Computed values

Within PET-OMat-S (machine-learned potential), MgPb2Sn3Te6 (space group C2/m) is found to have an atomic volume of 33 Å³ per atom.
Na2Ga2GeS6 (space group Fdd2, orthorhombic) was studied in BEEF-vdW, where its atomic volume equals 25 Å³ per atom. In experiments on Na2Ga2GeS6 (Fdd2), the volume is 23.31 Å³/atom (293 K, diffraction).
Cr3Ti(PO4)6 (space group P1, triclinic) was studied in r2SCAN+U, where its atomic volume equals 12 Å³ per atom.
Within r2SCAN+rVV10, LiLuPtSn (space group F-43m) is found to have an atomic volume of 18 Å³ per atom.
Cu4SSeTe2 (space group P3m1, trigonal) (ε_biax = +3% in the (10-10) plane) was studied in MACE-MPA-0 (machine-learned potential), where its atomic volume equals 23 Å³ per atom.
Within HSE06 hybrid DFT, In2Ga2PSb3 (space group P3m1, trigonal) (pressurized to 4 GPa) is found to have an atomic volume of 28 Å³ per atom.
Tl2NpO2Cl4 (space group C2/m, monoclinic) was studied in r2SCAN+U, where its atomic volume equals 26 Å³ per atom.
CsCuAs (space group C2/m, monoclinic) (ε_biax = -0.5% in the (100) plane) was studied in PET-OMAD-S (machine-learned potential), where its atomic volume equals 30 Å³ per atom.
RhPt2Mg3 (space group P4/mmm, tetragonal) was studied in r2SCAN meta-GGA, where its atomic volume equals 15 Å³ per atom.
Within r2SCAN+rVV10, C9H10N4O (space group P-1) is found to have an atomic volume of 9 Å³ per atom. When C9H10N4O (P-1) is measured, the volume is 10.15 Å³/atom (293 K, diffraction).
NbRu2Al (space group P4/mmm, tetragonal) (P4/mmm-ordered, unlike-pair fraction 67%) was studied in DFT (PBEsol), where its atomic volume equals 14 Å³ per atom. As measured, NbRu2Al (Fm-3m) has a volume of 14.43 Å³/atom (diffraction).
K3LaF7 (space group Cm) was studied in r2SCAN meta-GGA, where its atomic volume equals 19 Å³ per atom.
Within r2SCAN+rVV10, LaHfSb (space group I4/mmm, tetragonal) is found to have an atomic volume of 28 Å³ per atom.
Cs5P5Se12 (space group P-4, tetragonal) was studied in HSEsol, where its atomic volume equals 33 Å³ per atom. In experiments on it, the volume is 33.46 Å³/atom (292 K, diffraction).
Within r2SCAN meta-GGA, NiBiSb (space group Pmn2_1, orthorhombic) is found to have an atomic volume of 23 Å³ per atom.
Li2MgGeSe4 (space group I-4, tetragonal) was studied in r2SCAN meta-GGA, where its atomic volume equals 24 Å³ per atom.
Within DFT (PBEsol), ordered In0.5Ga0.5As (space group R-3m, rhombohedral) is found to have an atomic volume of 21 Å³ per atom.
YNi4Sn (space group F-43m) was studied in r2SCAN meta-GGA, where its atomic volume equals 14 Å³ per atom.
LaZnAsO (space group R-3m, rhombohedral) was studied in r2SCAN+D3(BJ), where its atomic volume equals 19 Å³ per atom.
MgCu3 (space group I4/mmm) was studied in EAM (force field), where its atomic volume equals 15 Å³ per atom.
La2Pd4Ga3Bi (space group P-4m2) was studied in r2SCAN meta-GGA, where its atomic volume equals 21 Å³ per atom.
Within rMS-RPBEl, MgZn2F6 (space group P-31m, trigonal) is found to have an atomic volume of 12 Å³ per atom.
AlInSi2S6 (space group Cm, monoclinic) was studied in PET-MAD-S 1.6+D3(BJ) (machine-learned potential), where its atomic volume equals 21 Å³ per atom.
Within DFT (PBEsol), Ga2Al3P3Sb2 (space group Imm2, orthorhombic) is found to have an atomic volume of 23 Å³ per atom.
Within HSE06 hybrid DFT, TiZr2 (space group P6/mmm, hexagonal) is found to have an atomic volume of 21 Å³ per atom.
ordered HgS0.25Te0.75 (space group Cm, monoclinic) was studied in DFT (PBEsol) (remark: doubtful: two programs disagree under PBEsol), where its atomic volume equals 32 Å³ per atom.
Cd2GeSiP4 (space group I-4, tetragonal) was studied in r2SCAN meta-GGA, where its atomic volume equals 22 Å³ per atom.
CdGa2Se4 (space group P-42m) was studied in SCAN+rVV10, where its atomic volume equals 25 Å³ per atom. When CdGa2Se4 (I-4) is measured, the volume is 25.28 Å³/atom (diffraction).
Within DFT-LDA, RhPt3Zn4 (space group P4/mmm, tetragonal) is found to have an atomic volume of 13 Å³ per atom.
Within r2SCAN meta-GGA, Ba2Ag12In7 (space group P-6, hexagonal) is found to have an atomic volume of 22 Å³ per atom.
Within vdW-DF-cx, CsKAgSb (space group P2_1/m, monoclinic) (ε_biax = -3.6% in the (001) plane) is found to have an atomic volume of 36 Å³ per atom.
Within MACE-MPA-0 (machine-learned potential), Ca2CPNIBr (space group Pm) is found to have an atomic volume of 27 Å³ per atom.